Task: give the experimental result for NiSb (breithauptite, P63/mmc, 4 atoms per cell).
Answer: cell volume V 69.42 Å³

Q: What cell volume V has been measured for ZnNi (P4/mmm, Z = 1, diffraction)?
A: 24.38 Å³.

Task: give the experimental result for BaAl2B2O7 (R32, hexagonal axes, Z = 3).
Answer: cell volume V 528 Å³

Task: give the experimental result for Ba3GeO (orthorhombic inverse perovskite, Pnma, Z = 4, ceramic, 300 K, powder XRD).
Answer: cell volume V 615.9 Å³

Q: What cell volume V has been measured for C (R-3m, hexagonal axes, 12 atoms per cell, diffraction)?
A: 175.3 Å³.

Task: give the experimental result for SnS2 (berndtite-4H, P63mc, Z = 2).
Answer: cell volume V 136.1 Å³

Q: What cell volume V has been measured for CuTlSe2 (chalcopyrite, L.T., I-42d, 16 atoms per cell, 298 K)?
A: 397.9 Å³.

Q: What cell volume V has been measured for H20PbC6I4N2O2 (P21/c, 70 atoms per cell, 173 K, diffraction)?
A: 899.1 Å³.

Q: What cell volume V has been measured for Cs2TeBr6 (Fm-3m, 36 atoms per cell, powder, synchrotron X-ray diffraction)?
A: 1284 Å³.

Q: What cell volume V has been measured for YCo2 (MgCu2 type (C15), Fd-3m, Z = 8)?
A: 374.8 Å³.

Q: What cell volume V has been measured for MnAl2O4 (spinel, Fd-3m, 56 atoms per cell)?
A: 563.6 Å³.

Task: give the experimental result for LiAlSi (F-43m, Z = 4, experimental value quoted from Pearson's Handbook).
Answer: cell volume V 208.5 Å³